Computed values

compound; symmetry; case; functional; remark; result
Mn-Pd compound MnPd; P4/mmm, no. 123; (001) in-plane biaxial strain of +1%; HSE06; not the ground state; magnetization M 2.34 μB/atom
Cu₂HgSiTe₃Se; Cm, no. 8; Te_{Se} defect, at the allowed chemical potentials that minimize its formation energy; r2SCAN+rVV10 with HSE06 band edges; -; E_form at the VBM (q = 0) -0.03 eV
strontium palladium indium antimonide (Sr₂Pd₆InSb); C2/m, no. 12; -; r2SCAN; -; "d_NN(Pd–Sb) 2.61 Å; d_NN(Pd–In) 2.66 Å; d_NN(Sr–Pd) 3.28 Å"
scandium silver oxide (Sc₃AgO); Cmcm, no. 63; -; r2SCAN; -; number of electrons outside the atoms per formula unit 0.20
HoBi₂O₄I; P4/mmm, no. 123; -; r2SCAN; -; "rms atomic displacement of holmium per Cartesian direction at 298 K 0.077 Å; rms atomic displacement of bismuth per Cartesian direction at 298 K 0.075 Å; rms atomic displacement of oxygen per Cartesian direction at 298 K 0.085 Å; rms atomic displacement of iodine per Cartesian direction at 298 K 0.115 Å"
Pt5In3; Cmmm; -; r2SCAN; -; heat of formation -0.51 eV per atom
iridium nitride (Ir₄N); Pm3̄m, no. 221; -; MACE-MPA-0 (machine-learned potential); without LO-TO splitting; highest-frequency Γ mode without LO–TO splitting 416 cm-1
Ca3Si8P14; P21/c; C on P's site, site 4e at 0.42 0.68 0.72; HSE06; -; "(0/-) level relative to the valence band maximum 0.04 eV; (0/-) level's depth below the conduction band minimum 1.49 eV"
BaAl₂GeO₆; C2/c, no. 15; -; r2SCAN; -; heat of formation -2.86 eV per atom
yttrium scandium gallium nitride (Y₂ScGaN); P4/mmm, no. 123; -; PET-MAD-S 1.6 (machine-learned potential); without LO-TO splitting; highest-frequency Γ mode without LO–TO splitting 434 cm-1
CuAu-type InGaP₂; -; -; B3LYP; -; ε_s 12.5
barium magnesium iridium oxide (Ba₄MgIr₃O₁₂); R3̄m, no. 166; -; HSE06; -; computed band-gap energy 0.53 eV
aluminum bismuth selenide (AlBi₂Se₄); R3̄m, no. 166; -; HISS; -; computed band-gap energy 0.00 eV
Nb-W-Pd compound NbWPd₈; P4/m, no. 83; -; TM; -; atomic volume 14.9 Å^3/atom
AsPO₅; C2/c, no. 15; conduction-band electrons; r2SCAN with spin–orbit coupling; -; "maximum PF/τ at 300 K 3.6 ×10¹⁰ W/(m K² s); maximum PF/τ at 600 K 9.8 ×10¹⁰ W/(m K² s); maximum PF/τ at 900 K 18 ×10¹⁰ W/(m K² s)"
Hf-Ir-Sn compound Hf₆IrSn₂; P6̄2m, no. 189; -; r2SCAN; -; "Sn 5p electron count per atom (filled states) 3.0; occupied Sn 5p band center relative to the Fermi level -3.09 eV"
Cs2Li2SSe; P4mm; -; PET-MAD-S 1.6 (machine-learned potential); -; atomic volume 27.3 Å^3/atom
Ti₂(CN₂)N₂; P3̄m1, no. 164; -; r2SCAN+rVV10; -; heat of formation -0.89 eV per atom
Sc-Ni-Ru-In compound Sc₄Ni₂RuIn; R3̄m, no. 166; -; r2SCAN; -; "magnitude of e²qQ/h at the Ru site 48.9 MHz; position of the highest-frequency peak in the ruthenium NQR spectrum 14.7 MHz; main component V_zz of the EFG tensor at In -1.58 ×10²¹ V/m²; EFG asymmetry parameter η at the In site 0.00; magnitude of e²qQ/h at the In site 29.6 MHz; position of the highest-frequency peak in the indium NQR spectrum 4.93 MHz"
Tl2AgNpS4; P2/m; -; r2SCAN; -; highest spin moment in any atom-centred sphere 2.62 μB
CaPdBi2; Cmcm; -; r2SCAN+rVV10; -; "small-sphere absorption in water over the 400–700 nm range 18 μm²/μm³; small-sphere absorption in water over the 700–1350 nm range 5.2 μm²/μm³"
bismuth hafnium niobium oxide (Bi₃HfNbO₉); P2₁, no. 4; -; r2SCAN; -; "electron DOS effective mass 0.82 m_0; N_c at 300 K 1.9e+19 per cm³; E_CB2 − E_CB1 0.01 eV; valence-band hole effective mass 3.6 m_0; density of states effective mass of holes 5.9 m_0; effective density of states in the valence band at 300 K 3.6e+20 per cm³"
Ca3In2Cl8; C2/m; -; a hybrid's calculation of manganese's light (HSE06 ΔSCF on r2SCAN+U's structure, scaled to measurement); -; emission energy E_em of Mn²⁺ 1.954 eV
trilayer nickelate La-438; -; -; r2SCAN+U; -; "frequency of the highest phonon mode 601 cm-1; frequency of the uppermost LO branch as q → 0 571 cm-1; phonon band centre 265 cm-1; equivalent Debye temperature for the first phonon frequency moment 508 K; widest gap in the phonon density of states 0 cm-1; ZPVE 49.3 meV per atom"